Simulation summary

BaLuFe4O7 in P1, triclinic by r²SCAN+U -> ρ_calc 6.07 g cm⁻³, formation energy with respect to competing phases 27 meV atom⁻¹
LiScSi2O6 in C2/c by GGA-PBE -> ρ_calc 2.97 g cm⁻³, formation energy with respect to competing phases 1 meV atom⁻¹, cohesive energy of the solid 6.27 eV/atom
NaSrAs in P-62m by rev-vdW-DF2 -> average volume per atom 27.1 Å3/atom; vs expt.: volume = 27.04 Å³/atom (diffraction)
MnNiSb in P63/mmc, hexagonal by r²SCAN -> ρ_calc 8.38 g cm⁻³, formation energy with respect to competing phases 270 meV atom⁻¹, cohesive energy of the solid 3.59 eV/atom, electronic density of states at the Fermi level N(E_F) 0.61 per eV per atom; vs expt.: MnNiSb (C1_b half-Heusler, F-43m): density = 7530 kg/m³
graphite (C) in P63/mmc, +1.2% biaxial strain in the (0001) plane by rev-vdW-DF2 -> (0001) out-of-plane strain 0.185 %
Ca2SbN3 in C2/m by r²SCAN -> ρ_calc 5.05 g cm⁻³, formation energy with respect to competing phases 74 meV atom⁻¹, cohesive energy of the solid 4.17 eV/atom
beta-plumbous fluoride by HSE06 -> calculated band-gap energy 5.73 eV; vs expt.: band gap = 5.0 eV (CaF2 type, approximate)
LaAu5 in F-43m by phonons alone in PBEsol, at 300 K -> electron mean free path at 300 K 4.3 nm